DFT results

| formula | system | functional | volume per atom [Å³/atom] | lab value |
|---|---|---|---|---|
| rock-salt CaS | +0.8% biaxial strain parallel to (001) | PBE+D3(BJ) | 22.7 | unstrained CaS (Fm-3m): volume = 23.03 Å³/atom (diffraction) |